We ran r2SCAN shifted to the HSE06 gap on GaCuF$_{6}$ (space group R$\bar{3}$, No. 148) and found that its onset of direct absorption at 1 per μm is 3.95 eV, its theoretical onset above band gap is 0.05 eV, its onset of direct absorption at 10 per μm is 4.07 eV, its direct absorption at 589 nm is 0.00 per μm and its efficiency of an ideal solar cell 0.5 μm thick by direct absorption is 0.1 %.
We ran r2SCAN+rVV10 on ML MoTe$_{2}$ on a Hf(10$\bar{1}$0) electrode and found that its unrelaxed work of separation is 1.73 J/m², its spacing is 2.41 Å, its work function of the contact is 4.00 eV and its change of vacuum level on adding the sheet is 0.398 eV.
We ran r2SCAN+U on SnCrF$_{5}$ (space group Immm, No. 71) and found that its electrons per atom (filled shells, Cr 3d) is 3.9, its band centre from the valence band top (filled shells, Cr 3d) is -2.76 eV, its electrons per atom (filled shells, Sn 5s) is 1.9, its band centre from the valence band top (filled shells, Sn 5s) is -3.38 eV, its electrons per atom (filled shells, Sn 5p) is 0.6 and its band centre from the valence band top (filled shells, Sn 5p) is -5.21 eV.
When Sn$_{2}$Zr$_{2}$S$_{7}$Se (space group Cm, No. 8) is calculated with MACE-MPA-0 (machine-learned potential), the energy of formation is -0.9 eV/atom.
When TaTi$_{2}$Y$_{2}$RbO$_{10}$ (space group P2$_{1}$/c, No. 14) is calculated with r2SCAN, the volume is 14 Å³/atom.
We ran r2SCAN on SrN (space group C2/m) and found that its volume is 21 Å³/atom.
When IrAsS4 (space group C2/m) is calculated with r2SCAN with spin–orbit coupling (remark: The undoped crystal's own electrons and holes change the coefficient by 10 μV/K or more up to 10¹⁹ per cm³ at 600 K and up to 10²⁰ at 900 K, and the second set's often at heavier doping and lower temperature too. Those values, of which some even have their sign reversed, hang on the gap, and on giving electrons and holes the same relaxation time. r2SCAN usually makes a gap too narrow. HSE06 gives these bands a gap of 0.91 eV), the undoped Seebeck coefficient (third, 600 K) is 21 μV/K and the undoped Seebeck coefficient (third, 900 K) is 29 μV/K.
When ZrMnLa$_{2}$S$_{6}$ (space group P2$_{1}$/c, No. 14) is calculated with r2SCAN, the gap slope with pressure is -55.3 meV/GPa, the theoretical gap slope with log volume is 4.09 eV, the theoretical least direct gap slope with log volume is 3.30 eV, the log moment slope with log volume is 0.10 and the hydrostatic bulk modulus is 74.0 GPa.
When p-type carriers in MgEr$_{2}$Ge$_{2}$ (space group P4/mbm, No. 127) is calculated with HSE06, the Seebeck coefficient at 900 K (doping 1e+18 per cm³) is 3 μV/K, the Seebeck coefficient at 900 K (doping 1e+19 per cm³) is 3 μV/K, the Seebeck coefficient at 900 K (doping 1e+20 per cm³) is 3 μV/K and the Seebeck coefficient at 900 K (doping 1e+21 per cm³) is 3 μV/K.
When ZrMnCuS$_{4}$ (space group Imma, No. 74) (at 300 K) is calculated with r2SCAN, the frequency below which heat is carried (50%) is 42 cm-1 and the frequency below which heat is carried (90%) is 117 cm-1.
When Cr$_{2}$Rb$_{2}$O$_{7}$ (space group P$\bar{1}$, No. 2) is calculated with r2SCAN, the hole mass (at 3° from c) is 5.3 m_e and the hole mass (at 16° from [1−10]) is 38 m_e.
We ran r2SCAN+rVV10 on Ga$_{2}$Te$_{2}$Se (space group Cc, No. 9) and found that its bulk modulus is 30 GPa. Experiment gives Ga2Te2Se (defect zincblende, periodic 2D vacancy structures, F-43m) a bulk modulus of 45 GPa (powder, 300 K, high-pressure X-ray diffraction in diamond anvil cell).
We ran r2SCAN on a Te$_\text{Hg}^{×}$ center (site 3 of 5) in Hg$_{5}$CdSe$_{2}$Te$_{4}$ (space group Cm, No. 8) (36-atom cell, from the pure elements) (remark: doubtful: it includes the strain energy of another functional's geometry) and found that its defect formation energy is 1.7 eV.
We ran r2SCAN+rVV10 on the Mg$_{2}$NaK$_{3}$Si$_{2}$O$_{8}$(100) surface (space group P$\bar{4}$, No. 81) and found that its surface energy is 1.1 J/m2.
When a N$_\text{O}$ center in AlGa$_{3}$O$_{6}$ (space group R$\bar{3}$, No. 148) (site 18f at 0.0 0.3 0.38) is calculated with HSE06 (remark: further charges may be stable), the emission width at 300 K (electron capture at charge 0) is 0.78 eV.
When BiBaO$_{3}$ (space group R3, No. 146) is calculated with HSE06, the theoretical least direct gap is 2.85 eV, the theoretical band gap with spin-orbit coupling is 2.74 eV and the theoretical least direct gap with spin-orbit coupling is 2.81 eV.
We ran optB88-vdW on Pb3SnSTeSe2 (space group Pmm2) (under uniaxial strain of +2% in the [100] direction) and found that its lowest optical phonon at the zone centre (negative if imaginary) is -37.75 cm⁻¹.
When a Fe$_\text{In}$ center in monoclinic NbInO$_{4}$ (1 in 4) is calculated with PBEsol, the net spin moment of the cell is 5 μB and the largest spin moment on one atom is 3.844 μB.
We ran r2SCAN+rVV10 with HSE06 band edges on P63/mmc Sc2O2S(0001) on Fd-3m Ge(111) and found that its valence offset (film less substrate) is -2.17 eV and its conduction offset (film less substrate) is 0.398 eV.
When Sr4AlRuO8 (space group Cmmm) is calculated with r2SCAN, the electron mass (along a) is 6.0 m_e, the electron mass (along c) is 6.9 m_e and the electron mass (along b) is 9.1 m_e.
We ran MACE-MPA-0 (machine-learned potential) on Zn$_{4}$SnS$_{5}$ (space group Imm2, No. 44) and found that its energy of formation is -0.6 eV/atom.
We ran G0W0+BSE on V$_{2}$CaO$_{6}$ (space group C2/m, No. 12) and found that its binding energy of the lowest direct exciton is 1.800 eV, its energy of the lowest bright exciton is 3.270 eV and its refractive index at 589 nm with excitons is 2.036.
When a Ti$_\text{In}$ center (11-fold site) in In$_{3}$Pd$_{2}$ (space group P$\bar{3}$m1, No. 164) (16.7% Ti) is calculated with WC, the density of states within about 0.4 eV of the Fermi level is 0.447 states/eV per atom.
When chloraluminite (AlCl3·6H2O) is calculated with r2SCAN+rVV10, the electrons per atom (filled shells, Al 3p) is 0.7, the band centre from the valence band top (filled shells, Al 3p) is -5.71 eV, the electrons per atom (filled shells, O 2p) is 5.0, the band centre from the valence band top (filled shells, O 2p) is -4.88 eV, the electrons per atom (filled shells, H 1s) is 0.4 and the band centre from the valence band top (filled shells, H 1s) is -7.28 eV.